Simulation summary

With RPBE, we obtain for PrRu4P12 [Im-3] an isotropic shear modulus of 97.7 GPa, an isotropic Young's modulus of 242 GPa, an isotropic Poisson's ratio of 0.241, an elastic constant C11 of 281 GPa, an elastic constant C12 of 93.0 GPa and an elastic constant C13 of 93.0 GPa.

With SCAN, we obtain for lutetium oxide [Ia-3] an isotropic shear modulus of 75.5 GPa, an isotropic Young's modulus of 197 GPa, an isotropic Poisson's ratio of 0.306, an elastic constant C11 of 255 GPa, an elastic constant C12 of 127 GPa and an elastic constant C13 of 127 GPa. As measured, it has a shear modulus of 69.31 GPa (Mn2O3 type, polycrystal, 293 K, 96% dense, resonance), a Young's modulus of 200 GPa (ceramic) and a Poisson's ratio of 0.287 (Mn2O3 type, polycrystal, 293 K, 96% dense, resonance).

With B3LYP, we obtain for CaFeSi2O6 [C2/c] an isotropic shear modulus of 37.0 GPa, an isotropic Young's modulus of 98.4 GPa, an isotropic Poisson's ratio of 0.331, an elastic constant C11 of 182 GPa, an elastic constant C12 of 69.7 GPa and an elastic constant C13 of 55.9 GPa. When it is measured, the shear modulus is 61 GPa (hedenbergite, single crystal, 298 K, isotropic aggregate value).

Calculations on α-nickel(II) sulfide [P6₃/mmc] with OFR2 yield an isotropic shear modulus of 19.2 GPa, an isotropic Young's modulus of 55.1 GPa, an isotropic Poisson's ratio of 0.439, an elastic constant C11 of 193 GPa, an elastic constant C12 of 153 GPa and an elastic constant C13 of 107 GPa.

Calculations on rutile iron(II) fluoride with vdW-DF3-opt2 yield an isotropic shear modulus of 31.4 GPa, an isotropic Young's modulus of 85.6 GPa, an isotropic Poisson's ratio of 0.363, an elastic constant C11 of 117 GPa, an elastic constant C12 of 95.8 GPa and an elastic constant C13 of 88.1 GPa. As measured, it has a C11 of 126.5 GPa (1.5 K), a C12 of 98.7 GPa (at 1.5 K) and a C13 of 88.81 GPa (298 K).

Calculations on layered perovskite distrontium ruthenate [I4/mmm] with r²SCAN+D4 yield an isotropic shear modulus of 79.4 GPa, an isotropic Young's modulus of 202 GPa, an isotropic Poisson's ratio of 0.274, an elastic constant C11 of 321 GPa, an elastic constant C12 of 63.7 GPa and an elastic constant C13 of 80.0 GPa. Measurements on it find a shear modulus of 66.8 GPa (a Voigt average, at room temperature, from the elastic constants, on a single crystal), a C11 of 232 GPa (single crystal, 300 K, resonant ultrasound spectroscopy), a C12 of 106 GPa (single crystal, 300 K, resonant ultrasound spectroscopy) and a C13 of 85 GPa (tetragonal layered perovskite, single crystal, 4 K, resonant ultrasound spectroscopy).

With r²SCAN+D3, we obtain for O'3-sodium nickel oxide an isotropic shear modulus of 84.1 GPa, an isotropic Young's modulus of 210 GPa, an isotropic Poisson's ratio of 0.245, an elastic constant C11 of 230 GPa, an elastic constant C12 of 87.3 GPa and an elastic constant C13 of 67.7 GPa.

With vdW-DF3-opt2, we obtain for cubic potassium manganese fluoride an isotropic shear modulus of 29.3 GPa, an isotropic Young's modulus of 76.9 GPa, an isotropic Poisson's ratio of 0.313, an elastic constant C11 of 120 GPa, an elastic constant C12 of 42.8 GPa and an elastic constant C13 of 42.8 GPa. In the lab, it shows a shear modulus of 30.96 GPa (cubic perovskite, 298 K, Hill average of single-crystal elastic constants, ultrasonic pulse), a Poisson's ratio of 0.294 (cubic perovskite, 298 K, Hill average of single-crystal elastic constants, ultrasonic pulse), a C11 of 115.3 GPa (perovskite, 293 K, sound velocity) and a C12 of 40.5 GPa (perovskite, single crystal, 298 K, Brillouin light scattering).

Calculations on Zr₂InC MAX phase [P6₃/mmc] with r²SCAN0 yield an isotropic shear modulus of 94.9 GPa, an isotropic Young's modulus of 231 GPa, an isotropic Poisson's ratio of 0.215, an elastic constant C11 of 281 GPa, an elastic constant C12 of 73.5 GPa and an elastic constant C13 of 64.0 GPa.

Calculations on CoBr2 [P-3m1] with LAK yield an isotropic shear modulus of 9.99 GPa, an isotropic Young's modulus of 26.3 GPa, an isotropic Poisson's ratio of 0.314, an elastic constant C11 of 61.6 GPa, an elastic constant C12 of 26.4 GPa and an elastic constant C13 of 8.9 GPa.

Calculations on manganese tungstate [P2/c] with vdW-DF2 yield an isotropic shear modulus of 46.7 GPa, an isotropic Young's modulus of 123 GPa, an isotropic Poisson's ratio of 0.320, an elastic constant C11 of 172 GPa, an elastic constant C12 of 70.9 GPa and an elastic constant C13 of 89.3 GPa.

With r²SCANh, we obtain for ferrous metasilicate [Pbca] an isotropic shear modulus of 55.2 GPa, an isotropic Young's modulus of 138 GPa, an isotropic Poisson's ratio of 0.251, an elastic constant C11 of 154 GPa, an elastic constant C12 of 63.5 GPa and an elastic constant C13 of 36.4 GPa. In the lab, it shows a shear modulus of 52 GPa (ferrosilite (orthorhombic pyroxene), single crystal, 298 K, isotropic average) and a Poisson's ratio of 0.28 (295 K, Voigt-Reuss-Hill average of measured elastic constants).